Simulation summary

We ran DFT (r2SCAN) on LaBiAl2O6 (P42/mcm, #132) (pressurized to 8 GPa) and found that its orientationally averaged effective hole mass (harmonic average) is 0.830 m_0.

We ran HSE06@PBE on ordered Mg0.5Zn0.5O (P3m1, #156) (ε_biax = -1.5% in the (0001) plane) and found that its calculated band gap Eg is 3.60 eV. Measurements on Mg0.5Zn0.5O (alloy, P63mc) find a band gap of 4.5 eV (film).

We ran DFT-PBE on AuBe5-type ZrNi5 (F-43m) and found that its ΔHf is -0.33 eV per atom. Experimentally, ZrNi5 (F-43m) has a formation enthalpy of -210 kJ/mol.

When KNaMoO4 (P3, #143) is calculated with DFT (r2SCAN), the V/N is 16.3 Å³/atom.

When bcc Ba (ε_[111] = +1.2%, uniaxial) is calculated with DFT (r2SCAN), the electron-phonon resistivity at 300 K is 24.9 micro-ohm cm. When unstrained Ba (bcc, Im-3m) is measured, the resistivity is 36 μΩ cm (273 K).

When K4TeI2 (P-3m1, #164) is calculated with r2SCAN+rVV10, the sliding energy barrier is 9.07 meV Å⁻² and the energy barrier for interlayer sliding at the more resistant gap if two exist is 9.07 meV Å⁻².

When Cr4Si3F24 (R-3, #148) is calculated with r2SCAN+U, the ΔHf is -3.15 eV per atom.

When TiMo (Pm-3m, #221) is calculated with DFT (r2SCAN), the DOS near EF (about ±0.2 eV) is 1.724 states/eV per atom, the Fermi-surface average of vF is 4.232 10⁵ m/s, the direction-averaged ωp is 8.537 eV and the ρ0λ averaged over transport directions is 3.676 10⁻¹⁶ Ω m².

When LuCo2Ge2 (I4/mmm, #139) is calculated with DFT (r2SCAN), the V/N is 15.0 Å³/atom.

We ran time-dependent LDA on alpha-MoB and found that its position of the main maximum of −Im(1/ε) in TD-DFT is 26.3 eV.

When LiRhH2 (R-3m) is calculated with DFT (r2SCAN), the electron-phonon resistivity at 300 K is 14.8 micro-ohm cm.

We ran LAK on SrPb (Cmcm, #63) and found that its DOS near EF (about ±0.2 eV) is 0.433 states/eV per atom.

When ScPt2Sn (Fm-3m, #225) is calculated with DFT (r2SCAN), the density is 12.98 g/cc, the cohesive energy per atom is 5.59 eV per atom and the Fermi-level density of states is 0.47 per eV per atom.

We ran DFT (r2SCAN) on InOF (Fddd, #70) and found that its density is 6.57 g/cc, its energy relative to competing phases is -29 meV per atom and its cohesive energy per atom is 4.34 eV per atom. In the lab, it shows a density of 6.6 g/cm³.

We ran DFT (r2SCAN) on CaSnN2 (R-3m, #166) and found that its calculated min. direct gap is 1.322 eV.

When Na5SiP3 (C2/m, #12) (temperature: 300) is calculated with Boltzmann equation in PET-MAD, on a structure that the potential relaxed and DFT didn't, the isotropic average of the lattice thermal conductivity κl at 300 K from MLP-based BTE calculations is 0.85 W/(m K), the MLIP-BTE lattice thermal conductivity κL in the best-conducting direction at 300 K is 0.98 W/(m K), the lowest directional lattice thermal conductivity at 300 K from the Boltzmann transport equation with a machine-learning interatomic potential is 0.77 W/(m K), the lattice thermal conductivity anisotropy ratio κ_max/κ_min at 300 K (BTE, machine-learned potential) is 1.27, the isotropic average of κl at 300 K in the absence of isotopic disorder (MLFF-based Boltzmann transport calculation) is 0.86 W/(m K) and the mean relative phonon linewidth at 300 K (BTE, machine-learning potential) is 7.7 %.

When NaCa2TiO4 (C2/c, #15) is calculated with DFT (r2SCAN), the maximum local magnetic moment is 0.65 μ_B, the saturation magnetic polarisation Js is 0.00 T and the energy advantage of parallel spin alignment over the best alternative arrangement is -14 meV per magnetic atom.

When layered LiVO2 (R-3m) is calculated with a learned potential, quasi-harmonic to first order, on a structure that the potential relaxed and DFT didn't, the orientationally averaged coefficient of linear thermal expansion α at 300 K from a machine-learned interatomic potential is 17.6 ppm/°C, the MLIP-predicted mode-averaged Gruneisen parameter at T = 300 K is 1.78, the thermal pressure coefficient αK_T at 300 K (MLIP) is 6.41 MPa/K, the a-axis CTE at 300 K (MLIP) is 17.7 ppm/°C, the coefficient of thermal expansion in the b direction at 300 K calculated with a machine learning interatomic potential is 17.7 ppm/°C and the axial thermal expansivity (1/c)(dc/dT) at 300 K from an ML potential is 17.4 ppm/°C.

When Cd2HgS3 (Imm2, #44) (ε_biax = -2.25% in the (001) plane) is calculated with Stillinger-Weber (force field), the energy relative to the unstrained structure is 8.786 meV per atom and the mean in-plane stress σ∥ (positive = tensile) is -2.571 GPa.

When smithsonite (ZnCO3) (R-3c, #167) is calculated with DFT (r2SCAN), the V/N is 9.4 Å³/atom. As measured, ZnCO3 (R-3c) has a volume of 9.39 Å³/atom (diffraction).

We ran B3LYP+D3(BJ)-ATM on the point defect N_O (site 3 of 3) in Ta2O5 (Cmmm, #65) (10% N doping, +0.8% biaxial strain in the (001) plane) and found that its calculated energy gap between occupied and unoccupied states is 2.822 eV, its total magnetization of the cell is 1 μ_B and its maximum site-projected spin moment is 0.579 μ_B.

When MgGa2N2 (P63/mmc, #194) is calculated with a calculation of effective masses (r2SCAN on HSE06's structure, without spin-orbit coupling), the r2SCAN-calculated average mh* is 0.50 m_0, the DOS effective mass of electrons mde is 1.03 m_0, the electron effective mass in the lightest direction is 0.45 m_0, the heaviest principal electron mass is 0.49 m_0, the energy of the next band above the CBM at the same k-point, relative to the CBM is 0.95 eV and the density of states effective mass of holes mdh is 2.19 m_0.

We ran DFT-PBE on BaMgSi (P4/nmm, #129) and found that its density is 3.70 g/cc, its cohesive energy per atom is 3.05 eV per atom and its Fermi-level density of states is 0.10 per eV per atom. In experiments on BaMgSi (P4/nmm), the density is 3.81 g/cm³ (anti-PbFCl type, directly measured density).

We ran DFT (r2SCAN) on Ca2Co3O8 (R-3m, #166) (remark: the magnetic order is undecided) and found that its maximum local magnetic moment is 0.79 μ_B, its saturation magnetic polarisation Js is 0.24 T and its energy advantage of parallel spin alignment over the best alternative arrangement is -0.2 meV per magnetic atom.

We ran r2SCAN+rVV10 on ordered SnTe0.5Se0.5 (Ama2, #40) and found that its density is 6.10 g/cc and its cohesive energy per atom is 3.35 eV per atom.

We ran DFT (r2SCAN) on ZnTi2Se4 (Fd-3m) and found that its density is 5.16 g/cc, its energy relative to competing phases is 30 meV per atom, its cohesive energy per atom is 4.18 eV per atom and its Fermi-level density of states is 0.44 per eV per atom.

When NaAuSb (P63mc, #186) is calculated with DFT (r2SCAN), the density is 8.28 g/cc, the cohesive energy per atom is 2.71 eV per atom and the Fermi-level density of states is 0.64 per eV per atom.

We ran PBE+D3(BJ) on an atomically thin sheet of TaMoSe4 (C2/m, #12) (3 layers thick) and found that its cleaving energy is 0.63 J/m².

We ran r2SCAN, with polar phonons by Feynman's polaron on NaHgF3 (R3c) and found that its electron large-polaron effective mass is 0.954 m_0.

When orthorhombic SrRuO3 is calculated with DFT-PBE, the calculated band gap Eg is 0.00 eV. Experimentally, it has a band gap of 0 eV (a metal, no gap).

When AlB2-type ZrB2 (P6/mmm) (-2.4% biaxial strain in the (11-20) plane, other dimensions held) is calculated with DFT (r2SCAN), the minimum optical phonon frequency ω_min at the Γ point (imaginary modes negative) is 477.1 cm-1, the electron-phonon coupling parameter is 0.119 and the electronic mean free path at T = 300 K is 55.48 nm.

When Mg2InB3 (P-3m1, #164) is calculated with DFT (r2SCAN), the density is 4.27 g/cc, the energy relative to competing phases is 37 meV per atom, the cohesive energy per atom is 4.19 eV per atom and the Fermi-level density of states is 0.23 per eV per atom.